DFT results

Formula  Space group  Theory  Result  observed
Tl2Zr3OF12  R-3m, rhombohedral  DFT (r2SCAN)  thallium phonon band centre 46 1/cm; zirconium phonon band centre 243 1/cm; oxygen phonon band centre 495 1/cm; fluorine phonon band centre 296 1/cm  -
Gd2Te4SO14  P-1, triclinic  DFT (r2SCAN)  45 component of the elastic stiffness tensor in Voigt notation -1.5 GPa; 46 component of the elastic stiffness tensor in Voigt notation 3.5 GPa; 56 component of the elastic stiffness tensor in Voigt notation -0.8 GPa  -
RbMnPO4  P2_1, monoclinic  r2SCAN+U  formation energy per atom -2.49 eV per atom  -
Rh6Sn5B2 (rhodium tin boride)  P-62m, hexagonal  DFT (r2SCAN)  formation energy per atom -0.47 eV per atom  -
Sc3Zr2Sb3 (scandium zirconium antimonide)  P6_3/mcm, hexagonal  r2SCAN+rVV10  average energy of a set of vacancies 1.99 eV  -
ScGaO3 (scandium gallium oxide)  P6_3cm, hexagonal  G0W0 from r2SCAN  computed G₀W₀ quasiparticle band gap 5.52 eV  -
SiS2  P3_221, trigonal  DFT (r2SCAN)  static k value 8.2  -
V-Mn-Ru compound VMnRu2  Fm-3m, cubic  DFT (r2SCAN)  imaginary dielectric function ε2 (interband only) at 3 eV 27; imaginary dielectric function ε2 (interband only) at 5 eV 12  -
Y3InO6 (yttrium indium oxide)  Cmc2_1, orthorhombic  DFT (r2SCAN)  computed energy band gap 3.05 eV  Y1.5In0.5O3 (alloy, Ia-3): band gap 4.7 eV (film, UV-vis transmission)
NaHgAs (sodium mercury arsenide)  Fddd, orthorhombic  r2SCAN+rVV10  E(VB) − E(VB−1) 0.00 eV  -
KLaP2S6  P2_1/c, monoclinic  DFT (r2SCAN)  static k value 8.9  -
YV6Sn2Ge4 (yttrium vanadium tin germanide)  P6/mmm, hexagonal  DFT (r2SCAN)  small-sphere absorption in water over the 400–700 nm range 14 μm²/μm³; small-sphere absorption in water over the 700–1350 nm range 4.9 μm²/μm³  -